First-principles data

compound, symmetry, case, functional, remark, calculated band gap [eV], measured
rhombohedral CoOsZr2, R-3m, -, HSE06 hybrid DFT, not the ground state, 0.00, -
orthorhombic ZnCs2Ge3Te8, P212121, -, r²SCAN0, -, 2.14, band gap = 1.07 eV (orthorhombic)
tetragonal TiCdNa2O4(100), I-4, thickness t = 7.6 Å, HSE06 hybrid DFT, -, 3.56, -
tetragonal Ru3MgSc4, P4/mmm, -, r2SCAN meta-GGA, -, 0.00, -
tetragonal Cu2SrBaS2F2, P4mm, shear strain of +1.2% between the [110] and [001] directions, PBEsol+U, -, 2.14, -
orthorhombic CuNa2CsO2, Pnnm, -, r2SCAN meta-GGA, -, 2.12, -
rutile FeF2, P42/mnm, -, vdW-DF-cx, -, 0.33, -
L12 AlCu3, -, -, r2SCAN meta-GGA, -, 0.00, -
orthorhombic SnSr3Br8, C222, -, HSE06 hybrid DFT, -, 4.21, -
tetragonal ZnTiSc2N, P4/mmm, -, r2SCAN meta-GGA, -, 0.00, -
hexagonal Ga2Ag3Ca, P6/mmm, -, r2SCAN meta-GGA, -, 0.00, -
triclinic GeReS3, P1, -, HSE06 hybrid DFT, -, 1.61, -
tetragonal HgCu2SiS4, I-42m, -, HSE06 hybrid DFT, -, 1.56, -
monoclinic SnZrSSe3, Cm, +0.8% (100) biaxial strain, HISS, doubtful, 0.63, -
Sr2CaMoO6, P21/c, -, DD-r²SCANH with spin-orbit coupling, -, 4.64, "band gap = 2.7 eV (powder, diffuse reflectance)"
monoclinic strontium yttrium tantalate, P21/c, -, r2SCAN meta-GGA, -, 4.43, "band gap = 4.7 eV (powder, diffuse reflectance)"